[DFT-PBEsol] Y₃Sc₃CuSi₂ (space group P-62m): calculated E_gap = 0.0 eV
[rev-vdW-DF2] FrRbAg2Te2 (space group P-3m1), +1.12% shear strain between [11-20] and [1-100]: calculated E_gap = 0.3 eV
[DFT-r2SCAN] MgRe2N4 (space group Cmm2): calculated E_gap = 0.5 eV
[QSGW with the vertex] cubic Sc₂O₃, on the r2SCAN structure: calculated E_gap = 7.7 eV; vs experiment: band gap = 6.0 eV (approximate)
[sX-LDA] Ge₂Bi₂Se₅, 2D sheet, +0.5% biaxial strain in its plane: calculated E_gap = 0.9 eV
[DFT-r2SCAN] SrY₃Ru (space group P6₃/mmc): calculated E_gap = 0.0 eV
[r²SCAN+SOC] Ti5Mo4Al (space group P4/mmm): calculated E_gap = 0.0 eV
[DFT-HSE06] C₄H₂₀MnN₄O₁₈V₆ (space group P-1): calculated E_gap = 2.9 eV
[DFT-HSE06] TlNdS2 (space group R-3m) (remark: 4f levels left out): calculated E_gap = 2.2 eV
[DFT-HSE06] ordered Mg₀.₅Hg₀.₅SnAs₂ (space group I-4): calculated E_gap = 0.4 eV
[DFT-HSE06] Ba₃P₂O₂Se₆ (space group P-3m1), on the lattice of Ba3P2O2S6: calculated E_gap = 1.6 eV
[DFT-PBEsol] LaSb₂O₄Br (space group P4/mmm): calculated E_gap = 0.4 eV
[DFT-r2SCAN] ZrSnSe₂S₂ (space group P-4), at 4.5 GPa: calculated E_gap = 1.2 eV
[DFT (LDA)] ordered Sc₀.₂₅Ga₀.₂₅Al₀.₅N (space group P2/m), on the lattice of ScInAl2N4: calculated E_gap = 1.1 eV
[DFT-HSE06] C₃₀H₂₆F₈S₂ (space group P-1): calculated E_gap = 2.8 eV
[r²SCAN+U] Sr₁₄Fe₁₄O₃₉ (space group P1): calculated E_gap = 0.2 eV
[DFT-r2SCAN] AlGe (space group P-1): calculated E_gap = 0.0 eV
[HISS+SOC] ordered BaAl₀.₅In₁.₅O₄ (space group P3): calculated E_gap = 3.9 eV
[GAM] MgHgGe2As4 (space group I-4): calculated E_gap = 0.0 eV
[r²SCAN+SOC] Cd₄Zn₂Se₅Te (space group P3m1) (remark: doubtful: the gap is so narrow that the bands may be crossed or inverted): calculated E_gap = 0.1 eV
[DFT-HSE06] C₇H₅N₃O₆ (space group P-1): calculated E_gap = 3.9 eV
[DFT-HSE06] ordered YSc₀.₅In₀.₅N₂ (space group Cmmm), at 5 GPa: calculated E_gap = 1.9 eV
[DFT-HSE06] Ge₂WF₈ (space group P-1): calculated E_gap = 2.3 eV
[DFT-HSE06] Cs₂RbMgI₅ (space group Immm): calculated E_gap = 4.0 eV
[r²SCAN+rVV10] ordered Mg₀.₄Hg₀.₂Cd₀.₄S (space group I-4m2), at 1.5 GPa: calculated E_gap = 1.6 eV
[r²SCAN+U+rVV10] LiV₂I₆ (space group C2): calculated E_gap = 0.3 eV
[CAM-B3LYP] BaCu₂GeS₄ (space group P3₁21), on the r2SCAN structure: calculated E_gap = 5.1 eV; vs experiment: band gap = 2.49 eV (UV-vis diffuse reflectance)
[DFT-HSE06] LaMnPO (space group P4/nmm): calculated E_gap = 1.9 eV; vs experiment: band gap = 1.0 eV (295 K, infrared transmission)
[DFT-HSE06] K₂AgCdBr₅ (space group Cmc2₁): calculated E_gap = 3.4 eV
[DFT-r2SCAN] ZnAl₂SnSb₄ (space group P-42m): calculated E_gap = 0.1 eV
[DFT-r2SCAN] KNaCdTe₂ (space group I-4m2): calculated E_gap = 1.5 eV
[DFT-HSE06] Rh2O3(II)-type Al₂O₃: calculated E_gap = 7.6 eV; vs experiment: Al2O3 (phase not stated): band gap = 8.8 eV